Task: estimate the HSE06 result for a P-on-Si substitution (site 3 of 4) in Ge5Si2 in Cm (1 in 12).
Answer: calculated largest energy gap near the Fermi level 0.648 eV and calculated electronic gap between occupied and empty levels 0.000 eV

Task: estimate the r²SCAN with HSE06 band edges result for a W-on-Nb substitution in MgNb2O6 in Pbcn (remark: further charges may be stable).
Answer: unpaired electron count at charge +1 0.00, unpaired electron count at charge 0 1 and unpaired electron count at charge -3 0.00

Q: What does r²SCAN give for BeO in P63/m (at 1.5 GPa)?
A: The lowest zone-centre optic mode frequency (negative when imaginary) is 243.6 cm^-1, the directionally averaged lattice thermal conductivity κL at 300 K is 78.60 W m-1 K-1, the lattice contribution to the thermal conductivity normal to the c axis at 300 K is 52.22 W m-1 K-1, the lattice thermal conductivity parallel to c (300 K) is 131.3 W m-1 K-1 and the lattice thermal conductivity (κxx + κyy + κzz)/3 at 300 K with one isotope per element is 78.80 W m-1 K-1.
Measurements on BeO (P63mc) at ambient pressure find a thermal conductivity of 240 W/(m K) (298 K). Measurements on BeO (bromellite, P63mc) at ambient pressure find a thermal conductivity of 370 W/(m K) (in the basal plane). Measurements on BeO (wurtzite, P63mc) at ambient pressure find a thermal conductivity of 250 W/(m K) (ceramic).

Task: estimate the HLE17 result for LaRu2GeSi in I4mm (+0.75% biaxial strain in the (001) plane).
Answer: electronic DOS in a window of about ±0.2 eV centered on the Fermi energy 0.540 states/eV per atom

Q: What does HSE12s give for TiPtCu in P4/nmm?
A: The electronic DOS in a window of about ±0.2 eV centered on the Fermi energy is 0.274 states/eV per atom.

Task: estimate the r²SCAN+U result for Na2MnNpCl8 in P2/m.
Answer: magnitude of the Mn quadrupole coupling constant 64.6 MHz and position of the highest-frequency peak in the manganese NQR spectrum 19.2 MHz

Q: What does r²SCAN with HSE06 band edges give for interstitial K in KSc2F7 in Cmmm (in the growth that favours it most) (remark: further charges may be stable)?
A: The formation energy with the Fermi level at midgap is -2.29 eV.

Q: What does r²SCAN give for Sc3TiN4 in Cmmm?
A: The ρ is 4.59 g/cc, the E_hull (compound itself excluded from the hull) is 3 meV atom⁻¹, the cohesive energy Ec is 6.61 eV atom⁻¹ and the electronic density of states at the Fermi level N(EF) is 0.18 per eV per atom.

Q: What does GGA-PBEsol give for a neutral Nb vacancy (site 2 of 2) in ZrNb4CrC6 in P2/m (24-atom cell, from the pure elements) (remark: not the ground state)?
A: The ΔEf is 5.9 eV.

Q: What does r²SCAN give for Zr3Al2 in P4/mbm?
A: The aluminum electric field gradient (Vzz) is 2.05 ×10²¹ V/m², the electric field gradient asymmetry η at the aluminum nucleus is 0.15, the magnitude of the Al quadrupole coupling constant is 7.26 MHz and the position of the highest-frequency peak in the aluminum NQR spectrum is 2.17 MHz.

Task: estimate the r²SCAN with HSE06 band edges result for a S self-interstitial in ordered Sc2Se0.5S2.5 in C2/m (in the growth that favours it most) (remark: further charges may be stable).
Answer: formation energy E_f of the defect with charge 0 for a Fermi level at the top of the valence band 1.34 eV

Task: estimate the r²SCAN+U result for CrTa2O6 in P21/c.
Answer: Pugh's ductility index (B/G) 2.07, longitudinal sound velocity 5.88 km/s, transverse acoustic velocity 3.19 km/s, mean acoustic wave velocity 3.56 km/s, Debye temperature 467 K and theoretical minimum κL 1.3 W m-1 K-1

Q: What does WC give for CaCu4In in F-43m (at 6 GPa)?
A: The electronic DOS in a window of about ±0.2 eV centered on the Fermi energy is 0.457 states/eV per atom.

Task: estimate the TASK result for Mg3ZnS3Te in Pm.
Answer: calculated band gap Eg 3.8 eV

Task: estimate the r²SCAN+U and HSE06 result for CrSnMoO6 in P42nm.
Answer: frequency ω of the strongest infrared-active mode 437 cm^-1, intensity of the strongest IR band 3055 km/mol, total infrared absorption intensity 11436 km/mol and ωLO,max 785 cm^-1

Q: What does r²SCAN give for VAl8 in I4/mmm?
A: The unscreened Drude plasma frequency ħω_p is 3.70 eV, the lowest plasmon energy is 16.48 eV, the negative of the ratio of the real to the imaginary part of the permittivity at 633 nm is 0.48, the solar absorptivity of the opaque material is 25 %, the visible light transmission (VLT) through a 10 nm film is 9 % and the mean imaginary dielectric constant ε₂ due to interband transitions at wavelengths of 800 to 2500 nm is 97.

Q: What does r²SCAN give for DyNi2Ga3 in P6/mmm?
A: The atomic volume is 15 Å3/atom.

Task: estimate the r²SCAN shifted to the HSE06 gap+SOC result for YbBr2 in Pbca.
Answer: static refractive index n(0) 1.95, ε_inf 3.79, index of refraction at 589 nm 2.02, long-wavelength Δn 0.017, Δn(589 nm) 0.021 and Abbe value 14

Q: What does GAM give for Al6PAs3Sb2 in P3m1?
A: The electron effective mass is 0.14 m0.

Q: What does HSE06 give for a N-on-O substitution in gahnite (ZnAl2O4)?
A: The (2+/+) CTL above the VBM is 0.87 eV, the (2+/+) CTL below the CBM is 5.11 eV, the (+/0) CTL above the VBM is 1.09 eV, the (+/0) CTL below the CBM is 4.90 eV, the (0/-) CTL above the VBM is 2.16 eV and the (0/-) CTL below the CBM is 3.82 eV.

Task: estimate the r²SCAN result for WRh5Pt6 in Immm.
Answer: atomic volume 15 Å3/atom

Task: estimate the r²SCAN result for BaAg(SeO4)2 in P-1.
Answer: max. atomic-sphere spin moment ms 0.51 μB

Task: estimate the r²SCAN+rVV10 result for ordered Sc2Te2.5S0.5 in C2/m (at 300 K).
Answer: median vg (heat carriers, highest-κ direction) 1.3 km/s and median lifetime of heat-carrying phonons along the direction of highest thermal conductivity 13 ps

Task: estimate the r²SCAN result for PdSn2 in Fm-3m.
Answer: atomic volume 23 Å3/atom
Measurements on PdSn2 (I41/acd) find a volume of 21.37 Å³/atom (diffraction).

Task: estimate the GGA-PBEsol result for CaYRh4 in F-43m.
Answer: atomic volume 17 Å3/atom

Task: estimate the r²SCAN with HSE06 band edges result for an Al-on-Zn substitution in ZnTi(BO3)2 in P21/c (remark: further charges may be stable).
Answer: (+/0) CTL above the VBM 3.37 eV and (+/0) CTL below the CBM 1.01 eV

Task: estimate the r²SCAN result for VMnPtGa in F-43m.
Answer: shortest Mn–Pt distance 2.65 Å, shortest V–Ga distance 2.65 Å and shortest V–Mn distance 2.65 Å

Task: estimate the r²SCAN result for SrNiIrB2 in I-4m2.
Answer: elastic modulus c11 240 GPa, elastic modulus c12 74.8 GPa, elastic modulus c13 51.2 GPa, elastic modulus c33 136 GPa, elastic modulus c44 51.9 GPa and elastic modulus c66 132 GPa

Task: estimate the r²SCAN result for TaNi2Te2 in Pnma.
Answer: calculated band gap Eg 0.0 eV

Task: estimate the HSE06+D3 result for BiCuP2Se6 in C2/c.
Answer: magnetic moment per atom 0.0 Bohr magnetons per atom

Task: estimate the r²SCAN result for LiBaNpO5 in C2/c.
Answer: calculated lowest direct bandgap 1.27 eV and calculated Eg (with SOC) 0.97 eV

Task: estimate the r²SCAN+rVV10 shifted to the HSE06 gap result for Mn2TiS6 in P-3m1.
Answer: static refractive index n(0) 3.87, ε_inf 15.0, index of refraction at 589 nm 4.56, long-wavelength Δn 0.823, Δn(589 nm) 1.560 and direct absorption edge (α = 1 μm⁻¹) 0.99 eV